Calculated properties

With HSE06, we obtain for HgPuV2O8 in C2/m a calculated minimum direct band gap of 3.21 eV. Calculations on C40H20F8N4O8 in P-1 with r2SCAN+rVV10 yield a calculated minimum direct band gap of 2.61 eV. Calculations on Hf3WN6 in P1 with r2SCAN yield a calculated minimum direct band gap of 1.88 eV. Calculations on Re3S4Cl in P21/c with HSE06 yield a calculated minimum direct band gap of 2.53 eV, a calculated electronic band gap E_g with SOC included of 2.45 eV and a calculated smallest direct gap including spin–orbit coupling (SOC) of 2.45 eV. Calculations on Ce3Ga3Ge2O10S3 in P-62c with HSE06 yield a calculated minimum direct band gap of 3.13 eV. With HSE06, we obtain for CsLiMnCl4 in P2_1/m a calculated minimum direct band gap of 5.48 eV. With HSE06, we obtain for Bi2MgF12 in P-1 a calculated minimum direct band gap of 4.59 eV, a calculated electronic band gap E_g with SOC included of 4.63 eV and a calculated smallest direct gap including spin–orbit coupling (SOC) of 4.63 eV. With HSE06, we obtain for Cd2Sn3O8 in P4_332 a calculated minimum direct band gap of 3.14 eV, a calculated electronic band gap E_g with SOC included of 3.13 eV, a crystallographic density D_x of 6.32 g/cm3 and a formation energy ΔE_cp relative to the most competing phases of 31 meV/atom. With HSE06, we obtain for RbSr2OsO5 in Immm a calculated minimum direct band gap of 2.66 eV. With HSE06, we obtain for YBi2O4Cl in P4/mmm a calculated minimum direct band gap of 2.79 eV, a calculated electronic band gap E_g with SOC included of 2.20 eV and a calculated smallest direct gap including spin–orbit coupling (SOC) of 2.61 eV. Measurements on it find an optical gap of 2.5 eV (from a Tauc plot that assumes an indirect gap, at an unstated temperature, by diffuse reflectance, on a powder). Calculations on Zn2SiO5 in Imm2 with HSE06 yield a calculated minimum direct band gap of 4.51 eV. With HSE06, we obtain for C9H11AlO2S in P-1 a calculated minimum direct band gap of 4.94 eV and a calculated electronic band gap E_g with SOC included of 4.94 eV. With HSE06, we obtain for Ca(H2SO4)2(HSO4)2 in P-1 a calculated minimum direct band gap of 8.09 eV and a calculated electronic band gap E_g with SOC included of 8.08 eV. Calculations on Bi3CmRu4O14 in R-3m with HSE06 yield a calculated minimum direct band gap of 1.02 eV. With HSE06, we obtain for CmHO in F-43m a calculated minimum direct band gap of 4.02 eV and a calculated electronic band gap E_g with SOC included of 3.38 eV. With PBE0, we obtain for pyrite-type nickel disulphide in Pa-3 a calculated minimum direct band gap of 3.27 eV.